| crystal | symmetry | method | result | expt. |
|---|---|---|---|---|
| monolayer GaTe on VS2 | - | r2SCAN+rVV10 | unrelaxed work of separation 0.275 J/m²; spacing 3.44 Å; work function of the contact 5.67 eV; change of vacuum level on adding the sheet -0.578 eV | - |
| rhombohedral cesium tribromogermanate | #160 | revPBE+D3 | calculated band gap 1.06 eV | - |
| ThRh2Cd | P4/mmm | r2SCAN | states at Fermi level with spin-orbit coupling 0.19 per eV per atom | - |
| MgIr2 | #63 | r2SCAN+rVV10 | volume 14.6 Å³ per atom | MgIr2 (P63/mmc): volume 16.17 Å³/atom (diffraction) |
| Pd2InF8 | #12 | r2SCAN+rVV10 | elastic constant (C44) 10.1 GPa; elastic constant (C55) 15.4 GPa; elastic constant (C66) 19.8 GPa; elastic constant (C15) -21.6 GPa; elastic constant (C25) 2.0 GPa; elastic constant (C35) -11.0 GPa | - |
| AgCu2VSe4 | #111 | r2SCAN | volume 24.0 Å³ per atom | - |
| CaScCu2Pb2 | #164 | HSE06 | density of states within about 0.2 eV of the Fermi level 0.348 states/eV per atom | - |
| BaEuMgBi2 | Cmc21 | r2SCAN+rVV10 | magnetisation 0.46 T; spin polarisation at Fermi level 96 % | - |